Computed values

| formula | space group | system | method | remark | computed bandgap [eV] | measured |
|---|---|---|---|---|---|---|
| weberite-type NbSm3O7 | C2221 | - | DFT-HSE06 | 4f levels left out | 4.37 | - |
| 24R-SiC | R3m | +1.5% shear strain between [1-100] and [0001] | PBE+D3(BJ) | - | 1.70 | unstrained SiC (24-layer polytype, R3m): band gap 2.73 eV (the lowest indirect exciton gap, at an unstated temperature) |
| YRbO2 | P63/mmc | - | DFT-HSE06 | - | 5.38 | - |
| YO2H2Br | P21/m | - | DFT-HSE06 | - | 5.15 | - |
| titanium(IV) oxide | P42/nmc | same cell size and shape as HfO2 | GW (G0W0@PBE) | - | 2.91 | unstrained TiO2 (anatase, I41/amd): band gap 3.18 eV |
| double perovskite MoNdBa2O6 | I4/m | - | DFT-PBE | 4f levels left out | 0.00 | - |
| KTlNb2O6 | R3m | - | DFT-HSE06 | - | 2.29 | - |
| CoFeMn | P3m1 | - | DFT-PBEsol | doubtful | 0.00 | - |